formula; space group; system; experimental value; theory; result
orthorhombic C2H2N2O; Pnma; -; a = 8.519, b = 5.427, c = 7.235 Å (single crystal, 293 K, single-crystal X-ray diffraction, on the paper's own axes); r²SCAN+D3(BJ); "a 8.527 Å; unit-cell edge length b 5.038 Å; lattice parameter c 7.065 Å; D_calc 1.533 g cm⁻³; mean NN distance 1.117 Å"
GaGeSe; R-3m; -; -; rVV10; "a 3.963 Å; lattice parameter c 33.64 Å; D_calc 4.818 g cm⁻³; mean NN distance 2.492 Å; average nearest-neighbor distance around Ge (CN = 4) 2.457 Å"
stannite copper cobalt tin sulfide; -; -; a = 5.4, c = 10.796 Å (stannite, powder XRD); optB86b-vdW; "a 5.381 Å; lattice parameter c 10.627 Å"
tetragonal Ru1 V2; I4/mmm; iron dopant on a ruthenium site, 1 in 9; -; r2SCAN; "a 2.951 Å; lattice parameter c 9.005 Å; average of the 8 shortest interatomic distances from the doping site 2.557 Å; volume change per atom -0.893 %"
tetragonal Ga1 Pd2 Sb1 Ti2; I-42d; -; -; PBEsol; "a 6.028 Å; lattice parameter c 12.01 Å; D_calc 7.608 g cm⁻³; mean NN distance 2.564 Å; minimum interatomic distance 2.542 Å"
orthorhombic Nb1 Si6 Ta3 V6; Amm2; tungsten dopant on a tantalum site (next to 5 Si, 2 Ta and 8 V), 1 in 6; -; r2SCAN; "a 4.891 Å; unit-cell edge length b 12.66 Å; lattice parameter c 7.236 Å; average of the 15 shortest interatomic distances from the doping site 2.898 Å; volume change per atom -0.146 %"
Sb2Se2Te; R-3m; W substituting for Sb, 1 in 14; -; r²SCAN+rVV10; "a 4.103 Å; lattice parameter c 29.52 Å; average of the 6 shortest interatomic distances from the doping site 2.713 Å; volume change per atom -1.512 %"
monoclinic rubidium carbonate (Rb2CO3); P2_1/c; -; -; optB86b-vdW; "a 5.874 Å; unit-cell edge length b 10.137 Å; lattice parameter c 7.165 Å; crystallographic angle β 99.28 degrees"